orthorhombic GaRb$_3$P$_2$ [Immm] / r2SCAN / magnetic moment 0.00 μB/atom
cubic CdMg$_3$S$_4$ [P$\bar{4}$3m], (111) in-plane biaxial strain of -4.5% / PBEsol / static k value 7.0
rhombohedral GeBi$_2$Te$_4$ [R$\bar{3}$m], freestanding sheet, 1-layer slab / r2SCAN+rVV10 / energy of cleavage 0.30 J/m²
rhombohedral HfSiC$_2$ [R3m], ε_[0001] = -1%, uniaxial / HSE06@PBE / calculated direct gap E$_g$,dir 2.182 eV
Sr2AcN2Cl [P-3m1] / r2SCAN / E$_f$ -1.55 eV per atom
rhombohedral TiTaC [R3m] / PBE / E$_f$ -0.63 eV per atom
orthorhombic PtCsAs$_3$ [Cmcm] / r2SCAN+rVV10 / E$_f$ -0.20 eV per atom
BaGe5 [P6/mmm] / r2SCAN / crystallographic density D$_x$ 6.06 g/cc / crystal binding energy relative to isolated atoms 3.68 eV per atom / D(E$_F$) 0.322 per eV per atom
orthorhombic IrInS [Pmn2$_1$] / r2SCAN / volume 18.5 Å3/atom
triclinic Tl$_4$V$_2$O$_7$·2H$_2$O [P$\bar{1}$] / r2SCAN+rVV10 / volume 15.4 Å3/atom
chalcopyrite-type SnZnSb$_2$ / PET-OMAD-S (machine-learned potential) / C$_{44}$ 27.33 GPa / VRH Poisson's ratio 0.298 / polycrystalline longitudinal sound velocity 3.520 km s⁻¹ / v$_t$ (polycrystal) 1.887 km s⁻¹ / Debye temperature Θ$_D$ from the average sound velocity 199.8 K; vs expt.: longitudinal speed of sound = 4.028 km/s (polycrystal, 295 K, ultrasonic pulse echo), transverse speed of sound = 2.3 km/s (corrected for porosity, at room temperature, by ultrasonic pulse echo, on a sintered polycrystal of 85% density), Debye temperature = 243 K (polycrystal, from elastic constants, from pulse-echo speeds of sound extrapolated to zero porosity)
monoclinic CrTiH$_4$ [C2/m] / r2SCAN / magnetic moment 0.00 μB/atom